Q: What does r²SCAN give for LiTeF5 in C2?
A: The average volume per atom is 15 Å³/atom.

Task: estimate the r²SCAN result for Li3ScIr2Sb2 in I-42d, no. 122.
Answer: density 8.99 g/cm3, cohesive energy 4.18 eV/atom and total DOS at the Fermi energy 0.36 per eV per atom

Task: estimate the PBE result for Mg3SbO6 in R3, no. 146.
Answer: density 4.31 g/cm3, energy relative to the most stable decomposition products 101 meV per atom, cohesive energy 4.61 eV/atom and total DOS at the Fermi energy 0.82 per eV per atom

In the lab, NaMnCl3 (R-3) shows a density of 2.62 g/cm³ (ilmenite type, 293 K, immersion in toluene).
Task: estimate the r2SCAN+U result for sodium manganese trichloride in R-3, no. 148.
Answer: density 2.62 g/cm3 and energy relative to the most stable decomposition products 5 meV per atom

Task: estimate the r2SCAN+U+rVV10 result for Cs2RbMn2F9 in C2.
Answer: average volume per atom 17 Å³/atom

Q: What does r2SCAN+U give for V2O3F in Pc, no. 7?
A: The site magnetic moment (max.) is 1.44 μB, the saturation magnetization is 0.57 T and the magnetic energy difference ΔE = E_other − E_FM (lowest-energy other order) is 10.1 meV per magnetic atom.

Q: What does r²SCAN give for Li3SnSb3Te7 in R3?
A: The maximum eigenvalue of the hole effective-mass tensor is 0.34 mₑ, the hole density-of-states effective mass is 0.46 mₑ, the vertical energy spacing from the valence band edge to the next band below is 0.91 eV, the minimum VB1–VB2 splitting over states near the VBM is 0.61 eV and the conduction-band complexity factor is 24.2.

Q: What does r²SCAN give for LaCrThN4 in I4mm, no. 107?
A: The average volume per atom is 13 Å³/atom.

Experimentally, BaSe (Fm-3m) has a density of 4.937 g/cm³ and a cohesive energy of 4.15 eV per atom (heats of formation).
Task: estimate the r2SCAN+rVV10 result for rock-salt barium monoselenide in Fm-3m, no. 225.
Answer: density 4.98 g/cm3 and cohesive energy 4.86 eV/atom

Task: estimate the r2SCAN+rVV10 result for CsAgTiSe3 in Cmcm, no. 63 (remark: the magnetic order is undecided).
Answer: site magnetic moment (max.) 0.05 μB, saturation magnetization 0.00 T, absolute DOS spin polarization at E_F 49 % and magnetic energy difference ΔE = E_other − E_FM (lowest-energy other order) 1 meV per magnetic atom

Task: estimate the a fit to the RPA's screening (on r2SCAN's bands) result for disilicon trioxide in R-3c, no. 167.
Answer: inverse screening length μ 1.26 Å⁻¹

Task: estimate the MACE-MPA-0 (machine-learned potential) result for AgNiSn2 in P-3m1, no. 164.
Answer: lowest optical-branch frequency at the BZ center (negative for an imaginary mode) 86.63 cm^-1

Task: estimate the r2SCAN+rVV10 with independent particles and HSE06's gap, at long wavelengths result for C3N4 in Cmcm.
Answer: Δn(ω→0) in the IPA 0.804 and static refractive index in the independent-particle approximation 2.14

Task: estimate the r2SCAN+rVV10 result for Cs2PdSb2 in Cmcm, no. 63.
Answer: ΔE_f -0.6 eV/atom

Measurements on PdCu3 (Pm-3m) find a volume of 12.56 Å³/atom (diffraction).
Q: What does CHGNet 0.3.0 (machine-learned potential) give for L12 PdCu3 in Pm-3m, no. 221?
A: The average volume per atom is 13 Å³/atom.

Task: estimate the PBE+D3(BJ) result for a sheet of GeSSe in P21/m (3 layers).
Answer: cleaving energy 0.4 J m⁻²